Computed values

r²SCAN gives MnTa4S8 (P63/mmc) a shear elastic modulus of 51.5 GPa, a modulus of elasticity of 125 GPa, a Poisson's ratio σ of 0.21, a density ρ of 7.08 g cm⁻³, an incompressibility K of 62.9 GPa and a universal elastic anisotropy (AU) of 1.3.
r2SCAN+rVV10 gives Sr5Bi2Te2S6 (P-3m1, trigonal) a shear elastic modulus of 25.1 GPa, a modulus of elasticity of 62.4 GPa, a Poisson's ratio σ of 0.24, a density ρ of 5.00 g cm⁻³, an incompressibility K of 39.4 GPa and a universal elastic anisotropy (AU) of 0.79.
r²SCAN predicts that intermetallic Mn2Ni (Pnma, orthorhombic) has a shear elastic modulus of 58 GPa and a modulus of elasticity of 149 GPa.
r²SCAN predicts that Mn4N3 (manganese nitride) (I4/mmm, tetragonal) has a shear elastic modulus of 101 GPa, a modulus of elasticity of 244 GPa, a Poisson's ratio σ of 0.21, a density ρ of 6.14 g cm⁻³, an incompressibility K of 140 GPa and a universal elastic anisotropy (AU) of 0.06.
r²SCAN gives V3CAs (Cmcm, orthorhombic) a shear elastic modulus of 87 GPa and a modulus of elasticity of 229 GPa.
r²SCAN gives intermetallic Pr7Ni3 (P63mc, hexagonal) a shear elastic modulus of 10.5 GPa, a modulus of elasticity of 29.2 GPa, a Poisson's ratio σ of 0.40, a density ρ of 6.96 g cm⁻³, an incompressibility K of 46.7 GPa and a universal elastic anisotropy (AU) of 0.55.
r²SCAN predicts that Zn2MoO4(TeO3) (P21) has a shear elastic modulus of 25.7 GPa, a modulus of elasticity of 66.0 GPa, a Poisson's ratio σ of 0.28, a density ρ of 4.96 g cm⁻³, an incompressibility K of 45.3 GPa and a universal elastic anisotropy (AU) of 0.72. Experiment gives it a density of 4.978 g/cm³ (monoclinic, from X-ray cell).
r²SCAN gives Mn2Co2NiRhGa2 (P-4m2, tetragonal) a shear elastic modulus of 85.8 GPa, a modulus of elasticity of 222 GPa, a Poisson's ratio σ of 0.29, a density ρ of 8.94 g cm⁻³, an incompressibility K of 178 GPa and a universal elastic anisotropy (AU) of 1.7.
r²SCAN predicts that DySc2Ta3N6 (P63/mcm) has a shear elastic modulus of 196 GPa and a modulus of elasticity of 478 GPa.
r²SCAN gives intermetallic La2MgNi4Ga3 (P-4m2, tetragonal) a shear elastic modulus of 14.1 GPa, a modulus of elasticity of 40.3 GPa, a Poisson's ratio σ of 0.43, a density ρ of 6.95 g cm⁻³ and an incompressibility K of 94.8 GPa.
r²SCAN predicts that Na (Im-3m) has a shear elastic modulus of 2.9 GPa, a modulus of elasticity of 7.8 GPa, a Poisson's ratio σ of 0.33, a density ρ of 1.01 g cm⁻³, an incompressibility K of 7.7 GPa and a universal elastic anisotropy (AU) of 7.5. In the lab, Na (Im-3m) shows a shear modulus of 2.53 GPa (bcc, 298 K), a Young's modulus of 6.8 GPa (bcc), a Poisson's ratio of 0.315, a density of 0.97 g/cm³ (β, bcc, 293 K) and a bulk modulus of 6.8 GPa (300 K).
r²SCAN predicts that intermetallic Sc4Mg3Rh (P4/mmm, tetragonal) has a shear elastic modulus of 23.3 GPa, a modulus of elasticity of 61.6 GPa, a Poisson's ratio σ of 0.32, a density ρ of 3.42 g cm⁻³, an incompressibility K of 54.3 GPa and a universal elastic anisotropy (AU) of 5.4.
r2SCAN+rVV10 predicts that MgHg4Se5 (magnesium mercury selenide) (I-4, tetragonal) has a shear elastic modulus of 13 GPa and a modulus of elasticity of 37 GPa.
r²SCAN gives intermetallic HfTiPd4 (C2/m, monoclinic) a shear elastic modulus of 49.1 GPa, a modulus of elasticity of 134 GPa, a Poisson's ratio σ of 0.37, a density ρ of 11.3 g cm⁻³, an incompressibility K of 170 GPa and a universal elastic anisotropy (AU) of 3.2.
r²SCAN gives wurtzite GaP (P63mc) a shear elastic modulus of 57.2 GPa, a modulus of elasticity of 141 GPa, a Poisson's ratio σ of 0.23, a density ρ of 4.13 g cm⁻³, an incompressibility K of 87.4 GPa and a universal elastic anisotropy (AU) of 0.21. Measurements on GaP (F-43m) find a shear modulus of 55.3 GPa (isotropic average of measured elastic constants), a Young's modulus of 140 GPa and a Poisson's ratio of 0.31 (single crystal). Measurements on GaP (cubic -43m, F-43m) find a density of 4130 kg/m³. Measurements on GaP (cubic, F-43m) find a bulk modulus of 89 GPa.
r²SCAN gives rossite CaV2O6·4H2O a shear elastic modulus of 17.6 GPa, a modulus of elasticity of 46.7 GPa, a Poisson's ratio σ of 0.33, a density ρ of 2.47 g cm⁻³, an incompressibility K of 42.2 GPa and a universal elastic anisotropy (AU) of 1.3. In experiments on it, the density is 2.45 g/cm³ (rossite).
r²SCAN gives KLiS (P63/mmc) a shear elastic modulus of 21.8 GPa and a modulus of elasticity of 52.6 GPa.
r²SCAN predicts that intermetallic CaRhIn (Pnma, orthorhombic) has a shear elastic modulus of 24.5 GPa, a modulus of elasticity of 66.5 GPa, a Poisson's ratio σ of 0.36, a density ρ of 6.55 g cm⁻³, an incompressibility K of 76.1 GPa and a universal elastic anisotropy (AU) of 0.60.
r²SCAN predicts that Y2Ru2Si2C (C2/m) has a shear elastic modulus of 77.7 GPa, a modulus of elasticity of 196 GPa, a Poisson's ratio σ of 0.26, a density ρ of 6.34 g cm⁻³, an incompressibility K of 137 GPa and a universal elastic anisotropy (AU) of 0.38.
r²SCAN gives intermetallic Y2RhIrIn4 (Amm2, orthorhombic) a shear elastic modulus of 32.6 GPa, a modulus of elasticity of 88.3 GPa, a Poisson's ratio σ of 0.35, a density ρ of 8.90 g cm⁻³, an incompressibility K of 99.3 GPa and a universal elastic anisotropy (AU) of 2.0.
r²SCAN gives V2FeNiIr2Al2 (P-4m2, tetragonal) a shear elastic modulus of 65.7 GPa, a modulus of elasticity of 179 GPa, a Poisson's ratio σ of 0.36, a density ρ of 10.4 g cm⁻³, an incompressibility K of 216 GPa and a universal elastic anisotropy (AU) of 5.8.
r²SCAN gives Sr3Al3Ge2SbO14 (P321, trigonal) a shear elastic modulus of 52 GPa and a modulus of elasticity of 133.7 GPa.
r2SCAN+rVV10 gives Rb2Sc2PaS6 (rubidium scandium protactinium sulfide) (C2/m, monoclinic) a shear elastic modulus of 23.5 GPa, a modulus of elasticity of 59.2 GPa, a Poisson's ratio σ of 0.26, a density ρ of 3.78 g cm⁻³, an incompressibility K of 40.1 GPa and a universal elastic anisotropy (AU) of 0.86.
r2SCAN+rVV10 predicts that Sc5Bi4 (I4/m) has a shear elastic modulus of 18.6 GPa, a modulus of elasticity of 48.7 GPa, a Poisson's ratio σ of 0.31, a density ρ of 6.64 g cm⁻³, an incompressibility K of 42.0 GPa and a universal elastic anisotropy (AU) of 1.9.
r²SCAN predicts that Ti4CNS2 (P-3m1, trigonal) has a shear elastic modulus of 133 GPa and a modulus of elasticity of 323 GPa.
r²SCAN gives CsAlF4 (cesium aluminum fluoride) (I41/a, tetragonal) a shear elastic modulus of 5 GPa and a modulus of elasticity of 15 GPa.
r²SCAN predicts that intermetallic Sc6Fe2In (Immm, orthorhombic) has a shear elastic modulus of 36 GPa and a modulus of elasticity of 92 GPa.
r²SCAN gives PdV2S5 (palladium vanadium sulfide) (C2/m, monoclinic) a shear elastic modulus of 20.1 GPa, a modulus of elasticity of 53.7 GPa, a Poisson's ratio σ of 0.34, a density ρ of 4.35 g cm⁻³, an incompressibility K of 44.7 GPa and a universal elastic anisotropy (AU) of 26.
r²SCAN predicts that SrCrRhP2 (strontium chromium rhodium phosphide) (I-4m2, tetragonal) has a shear elastic modulus of 43.0 GPa, a modulus of elasticity of 110 GPa, a Poisson's ratio σ of 0.28, a density ρ of 5.46 g cm⁻³, an incompressibility K of 77.6 GPa and a universal elastic anisotropy (AU) of 1.1.
r²SCAN predicts that Mn2Al9 (Cmcm) has a shear elastic modulus of 57 GPa and a modulus of elasticity of 140 GPa.
r²SCAN predicts that intermetallic Au9Zn4 (I4/m, tetragonal) has a shear elastic modulus of 17 GPa and a modulus of elasticity of 50 GPa.
r²SCAN predicts that Hf2IrGe (hafnium iridium germanide) (P21/m, monoclinic) has a shear elastic modulus of 65 GPa and a modulus of elasticity of 171 GPa.